Calculated properties

Crystal	Symmetry	System	Theory	Computed band gap [eV]	experiment
Tl2SiSe3	P-1	-	HSE06	2.0	Tl2SiSe3 (phase not stated): band gap = 2.1 eV
TaNi2LaO6	R3	-	PBEsol+DMFT	3.8	-
U3Sb2Te	P-3m1	-	r2SCAN+rVV10	0.0	-
N-Nb2O5	C2/m	-	HSE06	3.0	Nb2O5 (phase not stated): band gap = 3.4 eV (approximate)
Ru2Sb3P	Pm	-	HSE06	0.4	-
CuAlSe1.792Te0.208	I-42d	disordered solid solution	HSE06	2.2	-
H4MnSb3NS6	R3	-	HISS	2.6	-
Ag2In2Sn	P4/mbm	(101) surface, 7.6 Å film	HSE06	0.0	-
Ga3RhLa	I4mm	-	PBEsol	0.0	-
InMg2AgSe4	I-42m	-	HSE06	2.2	-
MgZn2Hg2Se2Te3	P1	-	HSE06	1.2	-
BiAgSr2O6	P2_1/c	-	HSE06	2.4	-
C8H8F4I2N2	P2_1/c	-	r2SCAN+rVV10	4.0	-
Cm3Ta2N6	I4/mmm	-	r2SCAN	0.0	-
HgSnSTe	P2/m	on the lattice of PbSnSTe	r2SCAN	0.0	-
NbS3	P2_1/m	-	HSE06	0.0	NbS3 (type II, P21/m): band gap = 0.38 eV (Peierls (CDW) gap 2Δ, below the Peierls transition, resistivity)
CaCu5-type LaNi5	P6/mmm	-	r2SCAN	0.0	band gap = 0 eV (Haucke compound, a metal, no gap)
alpha-GaTe	-	after r2SCAN+rVV10 structural relaxation	G₀W₀@r2SCAN	1.9	band gap = 1.66 eV (monoclinic layered, photoluminescence)
Ga2At3	I4_1/amd	-	TPSS	0.0	-
RuTiZr4N6	Amm2	-	r2SCAN	0.0	-
Bi2AlGa	I-42d	-	HSE06	0.0	-
Sc2C	P-3m1	(0001) biaxial strain, ε = -2.25%	HSEsol	0.0	-
NaKAsH	P3m1	at the lattice parameters of KNaPH	HISS	1.9	-
Zn5Pd2	-	(100)-oriented film, thickness ≈ 13 Å, Li substituted for the outermost Zn	HSE06	0.0	-
Cs3NpO2Cl4	C2/c	-	HSE06	4.1	-
Na(NH3)2Br	C2/c	-	HSE06	5.3	-
UPb2LiS5	Cmc2_1	-	HSE06	1.6	-
NiHfSc	P4/nmm	at the lattice parameters of YHfNi	HSE06	0.0	-
CuCaO2	P2_1/m	at 6 gigapascals	HSE06	0.0	CuCaO2 (P4/mmm) at ambient pressure: band gap = 1.5 eV
SrCaCo4Ga4	F222	1 + 1 superlattice	HSE06	0.4	-
ScSbS3	Pnma	-	HSE06+D3	1.9	-
Ba2InPbP	-	(010) film, about 10 Å thick (on the ordered crystal's own axes)	HSEsol	0.4	-